First-principles data

- Tl2PbHgCl6 in R3: r²SCAN+rVV10 shifted to the HSE06 gap ordinary-ray index of refraction at a wavelength of 589 nm 2.18, index of refraction along c at a wavelength of 589 nm 2.12
- trigonal La2O2S (0001)/tetragonal Ca4As2O (101) junction: r²SCAN+rVV10 W_sep 0.82 J m-2, closest atomic contact across the interface 2.18 angstrom, interface dipole Δ 0.27 eV
- triclinic CaLa4Cu6S10 in P-1: r2SCAN electric field gradient Vzz at Ca 1.10 ×10²¹ V/m², EFG asymmetry (Ca) 0.21, magnitude of the Ca quadrupole coupling constant 1.09 MHz, position of the highest-frequency peak in the calcium NQR spectrum 0.232 MHz
- hexagonal LiO in P63/mmc, +2% biaxial strain in the (11-20) plane: BEEF-vdW calculated Eg 2.02 eV; vs lab value: unstrained LiO (P63/mmc): optical gap 3.0 eV (powder, 295 K, UV/Vis diffuse reflectance)
- triclinic WTeSe3Br in P-1: r²SCAN+rVV10 avg. Bader charge (W) 1.20 e, avg. Bader charge (Te) 0.26 e, avg. Bader charge (Se) -0.31 e, avg. Bader charge (Br) -0.51 e
- Mg2Ir in I4/mcm: r2SCAN interband ε2 at 0.5 eV 20, interband ε2 at 0.75 eV 14, interband ε2 at 1 eV 11, interband ε2 at 1.25 eV 9.5, interband ε2 at 1.5 eV 12, interband ε2 at 2 eV 11
- orthorhombic Mg5Pt2Ag in Pbam: r2SCAN avg. Bader charge (Mg) 1.54 e, avg. Bader charge (Pt) -2.89 e, avg. Bader charge (Ag) -1.93 e
- shcherbinaite (V2O5), point defect Mo_V: r²SCAN+rVV10 with HSE06 band edges (remark: further charges may be stable) emission bandwidth at room temperature for hole capture by a center of charge 0 0.51 eV
- monoclinic La2OS2 in P21/c: r2SCAN static dielectric constant 19.1
- monoclinic Ga4SbAs3 in Cm, +3% uniaxial strain along [001], other dimensions held: HSE06 calculated Eg 0.27 eV; vs lab value: GaAs0.75Sb0.25 (alloy, F-43m): band gap 1.08 eV (film, 300 K, photoemission)
- Sr3W2O9 in C2/c, holes: HSE06 with spin–orbit coupling thermopower S with 1e+18 carriers/cm³ at 900 K 818 μV/K, thermopower S with 1e+19 carriers/cm³ at 900 K 619 μV/K, thermopower S with 1e+20 carriers/cm³ at 900 K 421 μV/K, thermopower S with 1e+21 carriers/cm³ at 900 K 224 μV/K
- orthorhombic PrRhC2 in Amm2: r2SCAN E_form -0.38 eV per atom